Computed values

* CuHfTaS5 (space group P21/m): r²SCAN+rVV10 cell volume per atom 20.6 Å³/atom
* CrFe2Co2B5 (space group P21/m): DFT (r2SCAN) cell volume per atom 8.0 Å³/atom
* Li5CuAs2 (space group P-6m2): r²SCAN+rVV10 cell volume per atom 15.1 Å³/atom
* ScYAlN3 (space group P3m1): PET-OMAD-S (machine-learned potential) cell volume per atom 11.2 Å³/atom
* ordered Cs0.75K0.25Br (space group Pm-3m): DFT (PBE) cell volume per atom 47.9 Å³/atom
* CsMoP2S7 (space group C2): DFT (r2SCAN) cell volume per atom 26.9 Å³/atom
* rock-salt CsBr (space group Fm-3m): DFT (r2SCAN) cell volume per atom 49.0 Å³/atom
* Sc3TlB (space group Pm-3m): DFT (r2SCAN) cell volume per atom 20.4 Å³/atom [measured: volume 18.47 Å³/atom (diffraction)]
* KRhF7 (space group R3): DFT (r2SCAN) cell volume per atom 15.1 Å³/atom
* CaB2C4 (space group Amm2): r²SCAN+rVV10 cell volume per atom 11.3 Å³/atom
* VTaSi2 (space group P-6m2): DFT (PBE) cell volume per atom 19.9 Å³/atom
* Ca3Sb5AsO18 (space group P321): DFT (r2SCAN) cell volume per atom 12.3 Å³/atom
* ZnWO4 (space group P2/c): r²SCAN+rVV10 cell volume per atom 10.8 Å³/atom [measured: volume 11.03 Å³/atom (diffraction)]
* TaWS4 (space group Pmma): r²SCAN+rVV10 cell volume per atom 18.8 Å³/atom
* HfVSi (space group Pnma): DFT (r2SCAN) cell volume per atom 15.8 Å³/atom
* MgSnO3 (space group R32): r²SCANh cell volume per atom 11.1 Å³/atom
* Li2MoAgB4 (space group P-6m2): DFT (r2SCAN) cell volume per atom 10.7 Å³/atom
* RbBF4 (space group I41/amd): r²SCAN+rVV10 cell volume per atom 16.3 Å³/atom [measured: RbBF4 (Pnma): volume 15.61 Å³/atom (diffraction)]
* Nb (space group Im-3m), -3% uniaxial strain parallel to [110]: GFN1-xTB (tight binding) cell volume per atom 19.0 Å³/atom [measured: unstrained Nb (Im-3m): volume 18.56 Å³/atom (diffraction)]
* Ba3Ta2O8 (space group R-3m): DFT (r2SCAN) cell volume per atom 17.5 Å³/atom
* wurtzite AlN: MEAM (force field) cell volume per atom 10.4 Å³/atom [measured: volume 10.43 Å³/atom (diffraction)]
* marcasite-type FeP2: DFT (PBEsol) cell volume per atom 12.3 Å³/atom
* K2CuAuCl6 (space group P-1): HSEsol cell volume per atom 26.5 Å³/atom
* Cu2CoO4 (space group P-1): DFT (r2SCAN) cell volume per atom 10.3 Å³/atom
* antiperovskite MgCNi3, (001) biaxial strain, ε = -2%: DFT (PBEsol) cell volume per atom 10.4 Å³/atom
* TlGaSe2 (space group I4/mcm): DFT (PBE) cell volume per atom 27.6 Å³/atom [measured: volume 26.01 Å³/atom (diffraction)]
* HfTiH3 (space group Cmme): DFT (PBEsol) cell volume per atom 9.0 Å³/atom
* Ca2NiSi2 (space group C2/m), spin-paired calculation: DFT (r2SCAN) cell volume per atom 20.1 Å³/atom
* La2Si2O7 (space group C2/m): DFT (PBE) cell volume per atom 15.0 Å³/atom [measured: La2Si2O7 (P-1): volume 13.17 Å³/atom (diffraction)]
* BiCdAsBr2 (space group P3m1): rev-vdW-DF2 cell volume per atom 30.7 Å³/atom
* W2PtAl5 (space group P4/mmm): DFT (PBE) cell volume per atom 15.4 Å³/atom
* Fe3GeTe2 (space group P63/mmc): r²SCAN+rVV10 cell volume per atom 19.4 Å³/atom